Computed values

formula; space group; experimental value; method; result
Li2Sn(OH)6·2H2O; P21/c; -; r2SCAN+rVV10; "S_vib(50 K) 13 J/(mol K); S_vib(100 K) 50 J/(mol K); S_vib(200 K) 143 J/(mol K); S_vib(298 K) 231 J/(mol K); S_vib(600 K) 449 J/(mol K); S_vib(1000 K) 653 J/(mol K)"
Sc4CoRh3; P4/mmm; -; r²SCAN; "convex hull distance ΔE_hull 0.0 meV atom⁻¹; cohesive energy of the solid 5.53 eV/atom; DOS at EF 0.29 per eV per atom; bare electronic specific heat coefficient γ 5.44 mJ/(mol K²); density 6.97 g/cm3"
LiLaTe; P-6m2; -; r2SCAN+rVV10; "convex hull distance ΔE_hull 9 meV atom⁻¹; cohesive energy of the solid 4.00 eV/atom; DOS at EF 0.09 per eV per atom; bare electronic specific heat coefficient γ 0.63 mJ/(mol K²); density 5.95 g/cm3; spin-orbit-corrected formation energy per atom -1.215 eV/atom"
Nb3W3Ge2Si; P-62m; -; PBEsol+DMFT; electronic heat capacity coefficient 7.569 mJ/(mol K²)
α-MgSO4; -; "linear thermal expansion coefficient = 12.5 10⁻⁶/K (300 K, neutron powder diffraction); MgSO4 (orthorhombic): standard entropy = 91.6 J/(mol K) (298 K); MgSO4 (phase not stated): heat capacity = 96.27 J/(mol K) (298 K)"; PBEsol; "directionally averaged linear coefficient of thermal expansion (CTE) at room temperature 12.85 ppm/K; Grüneisen parameter at room temperature 1.085; Cp at room temperature 97.56 J/(mol K); absolute entropy at 298.15 K 90.06 J/(mol K)"
CoV; Pm-3m; -; PBEsol+DMFT; electronic heat capacity coefficient 28.74 mJ/(mol K²)
ordered Fe2Ga0.5Al2.5; P4/mmm; -; PBEsol+DMFT; electronic heat capacity coefficient 16.810 mJ/(mol K²)
Y2RuAl3; P6_3/mmc; -; r²SCAN; "convex hull distance ΔE_hull 0.0 meV atom⁻¹; cohesive energy of the solid 4.89 eV/atom; DOS at EF 0.46 per eV per atom; bare electronic specific heat coefficient γ 6.54 mJ/(mol K²); density 5.19 g/cm3"